compound & symmetry & case & measured & method & remark & result \\
\hline
Na2LiBiO4 & P4_2/mnm & - & - & an optimally tuned hybrid (PBE-based) & - & tuned share of exact exchange at short range 23.1 %; spread of the Wannier function that it's tuned on 0.93 Å² \\
BiSbO4 & I4_1/a & - & - & PBEsol & - & mean electronic relative permittivity 6.076; long-wavelength refractive index (mean over directions) 2.465; birefringence (extraordinary less ordinary index) -0.030 \\
BaZnFeF7 & P2_1/c & - & - & r2SCAN+U & - & energy of formation -3.14 eV/atom \\
LaSb & P-6m2 & - & - & r2SCAN & - & density 6.01 g/cm³; energy above competing phases 241 meV/atom; states at Fermi level 0.04 per eV per atom \\
Co4B6O13 & I-43m & - & - & r2SCAN+U and HSE06 & - & highest polar longitudinal frequency 1177 cm-1 \\
CdHgZn2S4 & Cm & uniaxial strain ∥ [010]: -1.5% & - & HSE06 & - & calculated band gap 1.99 eV \\
HfTiO4 & P-1 & hydrogen interstitial defect (H_i) & - & the study of a defect in DD-RSH-CAM (in r2SCAN's lattice) & - & formation energy of interstitial H⁺ at the valence-band top, from H2 gas, by DD-RSH-CAM -3.11 eV \\
RbKCdS2 & I-4m2 & - & - & PET-OMat-S (machine-learned potential) & - & lowest optical phonon at the zone centre (negative if imaginary) -48.84 cm⁻¹ \\
monoclinic ZrO2 & P21/c & Ta on Zr's site next to a vacancy of Zr & - & HSE06 & the host may rearrange around Ta_Zr–v_Zr(+1); the host may rearrange around v_Zr(0); v_Zr can rearrange into a lower defect & binding energy (positive if they attract) (Fermi level at the host's own trapped hole's level) 0.22 eV \\
argyrodite-type Ag7AsS6 & - & - & volume = 20.52 Å³/atom (diffraction) & r2SCAN & - & volume 20.7 Å³/atom \\
Ba6As2NSe & P21/c & - & - & r2SCAN+rVV10 & - & mean Bader basin volume (Ba) 32.2 Å³; mean Bader basin volume (As) 48.5 Å³; mean Bader basin volume (N) 20.9 Å³; mean Bader basin volume (Se) 39.9 Å³ \\
Mg2Pd5Bi & I4/mmm & - & - & r2SCAN & - & states at the Fermi level 0.36 per eV per atom \\
ScPtPd2 & P4/mmm & under an applied pressure of 15 GPa & - & PET-OMat-S (machine-learned potential) & - & lowest optical phonon at the zone centre (negative if imaginary) 143.3 cm⁻¹ \\
Na2Be2AsP & Imma & - & - & PBEsol & - & energy of formation -0.42 eV/atom \\
SnGeTe3 & P-31m & neutral tellurium antisite on the tin site (Te_Sn), cell size N_atoms = 30 & - & rVV10 & - & density of states within about 0.4 eV of the Fermi level 0.371 states/eV per atom \\
Ba4IrAg & C2/c & - & - & r2SCAN & - & states at the Fermi level 0.39 per eV per atom \\